First-principles data

According to HSE, MoSi$_2$ (P4/mmm) has a cell volume per atom of 15.6 Å³/atom. Experiment gives MoSi2 (I4/mmm) a volume of 13.42 Å³/atom (diffraction).
According to PBEsol+DMFT, Cr3Au5 (Cmmm) (remark: not the ground state) has a largest paramagnetic-state d-shell local moment at long times of 4.498 Bohr magnetons and a largest instantaneous d-shell moment m$_{inst}$ of 4.559 Bohr magnetons.
At the r²SCAN level, α-CuInSe$_2$ shows a S$_{11}$ + S$_{12}$ at 0 K of 15.7 1/TPa, an elastic compliance S$_{13}$ at 0 K of -10.2 1/TPa and an elastic compliance S$_{33}$ at 0 K of 25.7 1/TPa.
At the r²SCAN+rVV10 level, CaPb2SnCl8 (P2/m) shows an E_above_hull of 61 meV atom⁻¹, a cohesive energy of 3.54 eV atom⁻¹, a ρ$_{calc}$ of 3.93 g/cm³ and a formation energy per atom including spin-orbit coupling of -1.621 eV atom⁻¹.
According to r²SCAN, the (011) surface plane of Nd2US5 (#62) (terminated by Nd over S) (remark: 4f moments left out) has a site-projected magnetic moment of the outermost U atoms of 1.85 Bohr magnetons.
According to r²SCAN, Gd$_2$IrO$_5$ (C2/m) has a ρ$_{calc}$ of 8.78 g/cm³.
At the r²SCAN with HSE06 band edges level, an Al vacancy defect (v$_\text{Al}$) in Ca$_3$Al$_3$NbSi$_2$O$_{14}$ (P321) (optimal growth conditions for forming the defect) (remark: further charges may be stable) shows a defect formation energy at mid-gap of 3.50 eV.
At the r²SCAN+rVV10 and r²SCAN level, matlockite-type BaIF (P4/nmm) shows a Frohlich constant for electrons of 2.85, a polaron binding energy for electrons of 73 meV, an effective mass of the electron polaron of 0.86 mₑ, a hole polaron coupling constant (Froehlich alpha) of 5.19, a hole-polaron binding energy E$_b$ of 137 meV and an effective LO phonon energy ħω_LO of 25 meV.
According to r²SCAN+rVV10, Ag$_2$HgF$_6$ (P$\bar{1}$) has a mean net atomic charge of Ag from Bader analysis of 1.27 e, a mean net atomic charge of Hg from Bader analysis of 1.36 e and a mean net atomic charge of F from Bader analysis of -0.65 e.
At the r²SCAN+rVV10 level, PdZrTe2 (P3m1) shows an E_above_hull of 0.0 meV atom⁻¹, a cohesive energy of 4.74 eV atom⁻¹, a ρ$_{calc}$ of 6.71 g/cm³ and a formation energy per atom including spin-orbit coupling of -0.877 eV atom⁻¹.
At the r²SCAN level, Sr$_3$Zn$_2$Ga$_2$ (C2/m) shows a per-atom electron population of the occupied Zn(3d) states of 10, an occupied Zn 3d band centre relative to E$_F$ of -7.26 eV, a per-atom electron population of the occupied Ga(4s) states of 1.4, an occupied Ga 4s band centre relative to E$_F$ of -6.13 eV, a per-atom electron population of the occupied Ga(4p) states of 3.0 and an occupied Ga 4p band centre relative to E$_F$ of -1.91 eV.
According to EAM (force field), NiPt$_2$ (I4/mmm) has a lowest zone-center optical phonon frequency (negative if imaginary) of 91.54 cm-1.